Computed values

lead fluoride (PbF$_{2}$) (Fm$\bar{3}$m), pressure: 5 GPa
functional: PET-OMAD-S (machine-learned potential)
average volume per atom: 16 Å³/atom
measured: PbF2 (Fm-3m) at ambient pressure: volume = 17.38 Å³/atom (diffraction)